DFT results

At the HSE06 hybrid DFT level, Bi$_2$Ga$_4$O$_9$ [Pbam] shows a computed direct band gap of 4.29 eV and a computed band gap in the presence of spin-orbit coupling of 4.08 eV. When it is measured, the band gap is 2.75 eV (powder).